compound & symmetry & system & theory & remark & result & experiment \\
\hline
AcSiS3 & P21/c & - & r2SCAN+rVV10 shifted to the HSE06 gap & - & refractive index at 589 nm for light polarized almost perpendicular to the bc plane 2.44; refractive index n_b at 589 nm 2.45; refractive index at 9° from [001] at a wavelength of 589 nm 2.48 & - \\
orthorhombic Lu(SeO3)Cl & Pnma, orthorhombic & - & r2SCAN shifted to the HSE06 gap & - & E_onset (direct absorption, α = 1/μm) 6.08 eV; theoretical E_onset − E_g 0.08 eV; E_onset (direct absorption, α = 10/μm) 6.13 eV; direct absorption coefficient at 589 nm 0.00 per μm; ideal solar cell efficiency η (thickness L = 0.5 μm, direct absorption) 0.0 % & - \\
monoclinic InTe & Cm, monoclinic & - & HSE06+D3 & - & theoretical E_gap 1.02 eV & InTe (I4/mcm): band gap = 0.22 eV (polycrystal, optical absorption) \\
WFeCo6 & P4/mmm & - & r2SCAN meta-GGA & not the ground state; doubtful & formation enthalpy 0.19 eV atom⁻¹ & - \\
3R graphite (C) & - & - & DFT-LDA & - & average volume per atom 8.6 A^3/atom & volume = 8.74 Å³/atom (diffraction) \\
cubic In4Bi3P & P-43m, cubic & - & HSE06 hybrid DFT & - & theoretical E_gap 0.00 eV & - \\
ZnMnF5 & P21/c & - & r2SCAN+U & - & distance between the nearest manganese and fluorine atoms 1.81 Å; distance between the nearest zinc and fluorine atoms 1.97 Å & - \\
orthorhombic Cu2HgSiSe2S2 & Fmm2, orthorhombic & lithium atom occupying a mercury lattice site (LiHg), Δμ at the growth limit of lowest defect ΔH_f & r2SCAN with HSE06 band edges & - & formation energy with the Fermi level at midgap 0.06 eV & - \\
P63/mmc Tl(0001) on R-3c In5Cl9(01-12), fit 2 & - & - & r2SCAN+rVV10 & this method failed a lab check: work of separation & work of interfacial separation 0.261 J m⁻² & - \\
rhombohedral Ba3AgUS6 & R-3c, rhombohedral & - & r2SCAN+rVV10 & - & V_zz(Ag) -2.81 ×10²¹ V/m²; Ag-site field-gradient asymmetry parameter 0.00; V_zz(Ba) 5.80 ×10²¹ V/m²; Ba-site field-gradient asymmetry parameter 0.96; size of the Ba NMR quadrupolar coupling C_Q 33.1 MHz; highest zero-field quadrupole resonance frequency of the Ba nuclei 18.9 MHz & - \\
Ga2SbP & I-42d & temperature: 600, bands: hse06, carriers: electrons, doping: 19 & strained cells' levels (r2SCAN, without spin-orbit coupling) & - & electron deformation potential 4.2 eV & - \\
tetragonal Ba3CoO5 & I4/mcm, tetragonal & - & r2SCAN+U & - & barium 5p occupation number per atom 5.9; mean energy of the filled barium 5p states measured from the valence band edge -11.47 eV; cobalt 3d occupation number per atom 6.7; mean energy of the filled cobalt 3d states measured from the valence band edge -5.77 eV; oxygen 2p occupation number per atom 5.2; mean energy of the filled oxygen 2p states measured from the valence band edge -2.33 eV & - \\
orthorhombic Na2Si2S5 & Cmcm, orthorhombic & 300 K & r2SCAN meta-GGA & - & phonon thermal conductivity along the a axis 0.44 W m-1 K-1; lattice thermal conductivity along the b axis 0.53 W m-1 K-1; phonon thermal conductivity parallel to c 0.79 W m-1 K-1 & - \\
pyrochlore Gd2Hf2O7 & - & - & r2SCAN meta-GGA & - & Curie–Weiss temperature -13 K & - \\
rhombohedral YAl2CNO & R-3m, rhombohedral & - & GGA-PBEsol & - & formation enthalpy -1.61 eV atom⁻¹ & - \\
C12H12CoS & C2 & - & r2SCAN+rVV10 & - & bulk/shear modulus ratio 3.56; longitudinal acoustic velocity 3.21 km/s; sound velocity v_T (shear mode) 1.45 km/s; Debye sound velocity v_D 1.63 km/s; Debye temp. 229 K; minimum lattice contribution to the thermal conductivity 0.75 W m-1 K-1 & - \\